With r2SCAN, we obtain for Cu₂MgIn₂S₅ [I4̄2d] an average volume per atom of 21.4 Å³ per atom.
Calculations on a configurationally random alloy of Zr₀.₅Hf₀.₅O₂ [P2₁/c] with r2SCAN yield a heat of formation of -3.77 eV atom⁻¹.
Calculations on KP2HS6 [C2/c] with HSE06 yield a calculated VBM–CBM gap of 3.24 eV.
With r2SCAN, we obtain for TiNi₃ [P6₃/mmc] a reflection dip wavelength λ_dip of 670 nm and a reflectivity at the dip wavelength of 62 %.
With r2SCAN+rVV10, we obtain for K2Sb2Se3S [P1] a first-order pressure coefficient of the electronic gap of -128 meV/GPa, a calculated slope of E_g versus the natural logarithm of volume of 2.26 eV, a calculated derivative of the smallest direct gap with respect to ln V of 2.59 eV and a K of 17.7 GPa.
With r2SCAN, we obtain for PdZnIn4 [P4/mmm] a B_0 of 66 GPa.
With r2SCAN+U shifted to the HSE06 gap, we obtain for NiAu₂GeO₄ [P2/m] a calculated offset of the absorption onset above the band gap of 1.63 eV, a photon energy at which the direct absorption coefficient reaches 10 μm⁻¹ of 2.97 eV, a linear absorption coefficient (direct transitions, 589 nm) of 0.59 per μm and an ideal PCE at 0.5 μm absorber thickness (direct transitions only) of 12.0 %.
Calculations on Ca₃Pd₆Sn₂ [Im3̄m] with r2SCAN (remark: metallic, and in good metals electrons carry most of the heat) yield a bulk/shear modulus ratio of 2.06, a longitudinal speed of sound of 3.90 km s⁻¹, a speed of sound (transverse waves) of 2.12 km s⁻¹, an average acoustic velocity of 2.36 km s⁻¹, a Debye temperature of 255 K and a theoretical minimum κ_L of 0.59 W/(m K).
With r2SCAN, we obtain for KCuMnS₂ [Cmme] a m*_h,∥c of 1.3 m₀, a m*_h,a of 1.5 m₀ and a hole effective mass along [010] of 2.9 m₀.
Calculations on Mg₂CuGe₂ [C2/m] with r2SCAN yield a partial DOS of Cu 3d states at E_F per eV and Cu atom of 0.11, a partial DOS of Ge 4s states at E_F per eV and Ge atom of 0.032 and a partial DOS of Ge 4p states at E_F per eV and Ge atom of 0.41.
In experiments on Ag2Hg7P8I6 (C2/m), the volume is 25.70 Å³/atom (173 K, diffraction). Calculations on Ag₂Hg₇P₈I₆ [C2/m] with r2SCAN+rVV10 yield an average volume per atom of 25.9 Å³ per atom.
Calculations on a Se-on-Sb antisite in CdGaSbSe [R3m] (in the growth that favours it most) with r2SCAN+rVV10 with HSE06 band edges yield a defect formation enthalpy with the Fermi energy at midgap of 0.55 eV.